* RuPt (P4/mmm): PET-OMAD-S (machine-learned potential) mean linear thermal expansion coefficient at 300 K 8.193 10⁻⁶/K, mean Grüneisen parameter at 300 K 2.648, heat capacity at constant pressure at 300 K 48.48 J/(mol K), entropy at 298.15 K 67.60 J/(mol K)
* Cu$_{2}$AgAl$_{3}$O$_{6}$ (C2/m): DFT-r2SCAN mean linear thermal expansion coefficient at 300 K 6.573 10⁻⁶/K, mean Grüneisen parameter at 300 K 1.222, heat capacity at constant pressure at 300 K 214.3 J/(mol K), entropy at 298.15 K 198.1 J/(mol K)
* MgCdAs4 (F222): DFT-PBEsol mean linear thermal expansion coefficient at 300 K 6.644 10⁻⁶/K, mean Grüneisen parameter at 300 K 0.514, heat capacity at constant pressure at 300 K 141.72 J/(mol K), entropy at 298.15 K 221.04 J/(mol K)
* Sc2NiPtSb2 (P-4m2): PET-OMAD-S (machine-learned potential) mean linear thermal expansion coefficient at 300 K 9.569 10⁻⁶/K, mean Grüneisen parameter at 300 K 1.604, heat capacity at constant pressure at 300 K 142.86 J/(mol K), entropy at 298.15 K 197.40 J/(mol K)
* PtIn$_{2}$ (Fm-3m): DFT-r2SCAN mean linear thermal expansion coefficient at 300 K 11.26 10⁻⁶/K, mean Grüneisen parameter at 300 K 1.984, heat capacity at constant pressure at 300 K 75.24 J/(mol K), entropy at 298.15 K 128.76 J/(mol K)
* YTi$_{3}$B$_{8}$ (P6/mmm): DFT-PBEsol mean linear thermal expansion coefficient at 300 K 5.275 10⁻⁶/K, mean Grüneisen parameter at 300 K 1.310, heat capacity at constant pressure at 300 K 188.6 J/(mol K), entropy at 298.15 K 129.2 J/(mol K)
* B2 YRh (Pm-3m): DFT-PBEsol mean linear thermal expansion coefficient at 300 K 9.501 10⁻⁶/K, mean Grüneisen parameter at 300 K 1.651, heat capacity at constant pressure at 300 K 49.52 J/(mol K), entropy at 298.15 K 77.94 J/(mol K)
* HfGeSi$_{2}$O$_{8}$ (Immm): DFT-r2SCAN mean linear thermal expansion coefficient at 300 K 4.392 10⁻⁶/K, mean Grüneisen parameter at 300 K 1.203, heat capacity at constant pressure at 300 K 198.8 J/(mol K), entropy at 298.15 K 159.4 J/(mol K)
* B2 CsI, under 0.5 GPa: DFT-PBEsol mean linear thermal expansion coefficient at 300 K 41.05 10⁻⁶/K, mean Grüneisen parameter at 300 K 2.036, heat capacity at constant pressure at 300 K 53.32 J/(mol K), entropy at 298.15 K 119.28 J/(mol K) [observed: CsI (CsCl structure, Pm-3m) at ambient pressure: Grüneisen parameter = 2.01 (high-temperature limit); CsI (Pm-3m) at ambient pressure: heat capacity = 52.8 J/(mol K) (298 K), standard entropy = 123.05 J/(mol K) (298.15 K); CsI (cubic, Pm-3m) at ambient pressure: linear thermal expansion coefficient = 50 10⁻⁶/K (single crystal)]
* CsCl-type YCu: DFT-PBEsol mean linear thermal expansion coefficient at 300 K 12.97 10⁻⁶/K, mean Grüneisen parameter at 300 K 1.490, heat capacity at constant pressure at 300 K 50.38 J/(mol K), entropy at 298.15 K 86.08 J/(mol K)
* powellite (CaMoO$_{4}$): PET-OMAD-S (machine-learned potential) mean linear thermal expansion coefficient at 300 K 14.44 10⁻⁶/K, mean Grüneisen parameter at 300 K 1.413, heat capacity at constant pressure at 300 K 116.28 J/(mol K), entropy at 298.15 K 124.92 J/(mol K) [observed: linear thermal expansion coefficient = 15.9 10⁻⁶/K (scheelite, polycrystal, 298 to 1123 K, dilatometry), Grüneisen parameter = 0.884 (293 K, Hill average from single-crystal elastic constants), heat capacity = 115 J/(mol K) (tetragonal), standard entropy = 29.3 cal/(mol K) (298 K)]
* Pd$_{3}$Hf (Pm-3m): PET-OMAD-S (machine-learned potential) mean linear thermal expansion coefficient at 300 K 11.17 10⁻⁶/K, mean Grüneisen parameter at 300 K 2.290, heat capacity at constant pressure at 300 K 98.24 J/(mol K), entropy at 298.15 K 146.68 J/(mol K)
* wurtzite-derived Mg$_{2}$PN$_{3}$: DFT-r2SCAN mean linear thermal expansion coefficient at 300 K 4.645 10⁻⁶/K, mean Grüneisen parameter at 300 K 0.934, heat capacity at constant pressure at 300 K 94.32 J/(mol K), entropy at 298.15 K 71.16 J/(mol K)
* ordered MgSn$_{0.5}$Ge$_{0.5}$O$_{3}$ (R3): DFT-r2SCAN mean linear thermal expansion coefficient at 300 K 7.177 10⁻⁶/K, mean Grüneisen parameter at 300 K 1.275, heat capacity at constant pressure at 300 K 91.00 J/(mol K), entropy at 298.15 K 73.95 J/(mol K)
* zinc-blende SiGe (F-43m): PET-OMAD-S (machine-learned potential) mean linear thermal expansion coefficient at 300 K 3.664 10⁻⁶/K, mean Grüneisen parameter at 300 K 0.496, heat capacity at constant pressure at 300 K 43.30 J/(mol K), entropy at 298.15 K 52.16 J/(mol K)
* chalcopyrite CdGeP$_{2}$: PET-OMAD-S (machine-learned potential) mean linear thermal expansion coefficient at 300 K 5.131 10⁻⁶/K, mean Grüneisen parameter at 300 K 0.656, heat capacity at constant pressure at 300 K 89.64 J/(mol K), entropy at 298.15 K 123.12 J/(mol K) [observed: linear thermal expansion coefficient = 3.2 10⁻⁶/K (300 K), standard entropy = 135.6 J/(mol K)]
* cubic PbF$_{2}$: DFT-PBEsol mean linear thermal expansion coefficient at 300 K 25.39 10⁻⁶/K, mean Grüneisen parameter at 300 K 2.569, heat capacity at constant pressure at 300 K 74.97 J/(mol K), entropy at 298.15 K 110.43 J/(mol K) [observed: linear thermal expansion coefficient = 29 10⁻⁶/K (cubic, single crystal), Grüneisen parameter = 2.08 (fluorite, thermal expansion data), heat capacity = 17.75 cal/(mol K) (β, 298 K), standard entropy = 114.4 J/(mol K) (β, 298.15 K)]
* beta-GaN, under 6 GPa: DFT-PBEsol mean linear thermal expansion coefficient at 300 K 3.097 10⁻⁶/K, mean Grüneisen parameter at 300 K 0.761, heat capacity at constant pressure at 300 K 34.80 J/(mol K), entropy at 298.15 K 32.06 J/(mol K) [observed: GaN (2H, P63mc) at ambient pressure: linear thermal expansion coefficient = 5.6 10⁻⁶/K; GaN (P63mc) at ambient pressure: standard entropy = 36.4 J/(mol K) (at 298 K, by low-temperature heat-capacity calorimetry); GaN (wurtzite, P63mc) at ambient pressure: heat capacity = 35.3 J/(mol K) (300 K)]
* rock-salt CaTe (Fm-3m): DFT-r2SCAN mean linear thermal expansion coefficient at 300 K 15.01 10⁻⁶/K, mean Grüneisen parameter at 300 K 1.470, heat capacity at constant pressure at 300 K 49.20 J/(mol K), entropy at 298.15 K 80.52 J/(mol K) [observed: standard entropy = 80.8 J/(mol K) (298 K)]
* HfS$_{2}$ (Fd-3m): PET-OMAD-S (machine-learned potential) mean linear thermal expansion coefficient at 300 K 6.862 10⁻⁶/K, mean Grüneisen parameter at 300 K 0.540, heat capacity at constant pressure at 300 K 68.40 J/(mol K), entropy at 298.15 K 92.28 J/(mol K)
* zinc-blende MgSe (F-43m): PET-OMAD-S (machine-learned potential) mean linear thermal expansion coefficient at 300 K 5.568 10⁻⁶/K, mean Grüneisen parameter at 300 K 0.505, heat capacity at constant pressure at 300 K 46.30 J/(mol K), entropy at 298.15 K 69.48 J/(mol K) [observed: MgSe (phase not stated): standard entropy = 62.8 J/(mol K) (298 K); MgSe (rock salt, Fm-3m): heat capacity = 47.98 J/(mol K) (298 K)]
* B2 PdCu (Pm-3m): PET-OMAD-S (machine-learned potential) mean linear thermal expansion coefficient at 300 K 14.09 10⁻⁶/K, mean Grüneisen parameter at 300 K 2.345, heat capacity at constant pressure at 300 K 48.76 J/(mol K), entropy at 298.15 K 69.38 J/(mol K)
* Rh (Fm-3m): DFT-r2SCAN mean linear thermal expansion coefficient at 300 K 8.193 10⁻⁶/K, mean Grüneisen parameter at 300 K 2.366, heat capacity at constant pressure at 300 K 24.83 J/(mol K), entropy at 298.15 K 31.71 J/(mol K) [observed: linear thermal expansion coefficient = 8.5 10⁻⁶/K (electrodeposit), Grüneisen parameter = 2.26 (at normal volume (V/V0 = 1)), heat capacity = 5.98 cal/(mol K) (fcc, 298 K), standard entropy = 7.542 cal/(mol K) (298.15 K)]
* antifluorite K$_{2}$Se: PET-OMAD-S (machine-learned potential) mean linear thermal expansion coefficient at 300 K 29.89 10⁻⁶/K, mean Grüneisen parameter at 300 K 1.373, heat capacity at constant pressure at 300 K 76.05 J/(mol K), entropy at 298.15 K 135.72 J/(mol K)
* CdCN$_{2}$ (R-3m): DFT-r2SCAN mean linear thermal expansion coefficient at 300 K 9.688 10⁻⁶/K, mean Grüneisen parameter at 300 K 1.229, heat capacity at constant pressure at 300 K 70.04 J/(mol K), entropy at 298.15 K 83.24 J/(mol K)
* CuGaSeS (Cc): DFT-r2SCAN mean linear thermal expansion coefficient at 300 K 8.850 10⁻⁶/K, mean Grüneisen parameter at 300 K 1.078, heat capacity at constant pressure at 300 K 92.88 J/(mol K), entropy at 298.15 K 130.88 J/(mol K)
* wurtzite AlAs (P63mc): PET-OMAD-S (machine-learned potential) mean linear thermal expansion coefficient at 300 K 2.561 10⁻⁶/K, mean Grüneisen parameter at 300 K 0.330, heat capacity at constant pressure at 300 K 44.36 J/(mol K), entropy at 298.15 K 57.00 J/(mol K) [observed: AlAs (F-43m): Grüneisen parameter = 0.66 (high-temperature value, thermal expansion), heat capacity = 43.2 J/(mol K) (300 K, handbook value); AlAs (cubic, F-43m): standard entropy = 60.2 J/(mol K) (298 K); AlAs (sphalerite, F-43m): linear thermal expansion coefficient = 5.2 10⁻⁶/K (300 to 1100 K, mean, from lattice parameter data)]
* L12 TiAl$_{3}$: DFT-PBEsol mean linear thermal expansion coefficient at 300 K 11.61 10⁻⁶/K, mean Grüneisen parameter at 300 K 1.617, heat capacity at constant pressure at 300 K 90.92 J/(mol K), entropy at 298.15 K 91.36 J/(mol K) [observed: TiAl3 (I4/mmm): linear thermal expansion coefficient = 13.5 10⁻⁶/K; TiAl3 (I4/mmm): heat capacity = 98.38 J/(mol K) (298 K), standard entropy = 94.56 J/(mol K) (298 K)]
* pyrite-type MgTe$_{2}$ (Pa-3): DFT-r2SCAN mean linear thermal expansion coefficient at 300 K 13.99 10⁻⁶/K, mean Grüneisen parameter at 300 K 1.303, heat capacity at constant pressure at 300 K 73.05 J/(mol K), entropy at 298.15 K 120.39 J/(mol K)
* bcc Ba: DFT-r2SCAN mean linear thermal expansion coefficient at 300 K 19.61 10⁻⁶/K, mean Grüneisen parameter at 300 K 0.765, heat capacity at constant pressure at 300 K 26.09 J/(mol K), entropy at 298.15 K 63.20 J/(mol K) [observed: linear thermal expansion coefficient = 20.6 10⁻⁶/K (298 K, CRC Handbook value), Grüneisen parameter = 0.86 (bcc), heat capacity = 28.2 J/(mol K) (298 K), standard entropy = 62.8 J/(mol K) (bcc, 298 K)]
* InGa3S4 (Pm): PET-OMAD-S (machine-learned potential) mean linear thermal expansion coefficient at 300 K -2.533 10⁻⁶/K, mean Grüneisen parameter at 300 K -0.066, heat capacity at constant pressure at 300 K 181.92 J/(mol K), entropy at 298.15 K 249.36 J/(mol K)
* antiperovskite Y$_{3}$AlC: PET-OMAD-S (machine-learned potential) mean linear thermal expansion coefficient at 300 K 9.994 10⁻⁶/K, mean Grüneisen parameter at 300 K 1.408, heat capacity at constant pressure at 300 K 114.70 J/(mol K), entropy at 298.15 K 159.30 J/(mol K)